DFT results

crystal  symmetry  measured  theory  V/N [Å³ per atom]
TiNb3Cu2Al6  R3m  -  r2SCAN+D3(BJ)-ATM  14.9
Hg3Bi2I2  P-1, #2  -  vdW-DF3-opt2  38.2
Ti4Ir2In5  P2/m, #10  -  r2SCAN  18.9
RbTaF3  Pm-3m  -  r2SCAN+SOC  16.1
pyrochlore In2Ir2O7  -  -  r2SCAN  11.4
Ac2MgNpS6  P21/c  -  r2SCAN+rVV10  24.9
Nb6AlPb  Pm-3, #200  -  r2SCAN  18.3
CrAsO4  I41md  -  r2SCAN+U  9.6
ordered Mg0.2Zn0.8O  I4/m, #87  -  SevenNet-l3i5 (machine-learned potential)  10.1
Ta4W  I4/m, #87  -  GAM  17.8
CdMn2TiO6  R3, #146  -  r2SCAN+U  11.0
Ag7PbP3S12  P21/c, #14  volume = 21.37 Å³/atom (293 K, diffraction)  r2SCAN+D3  21.2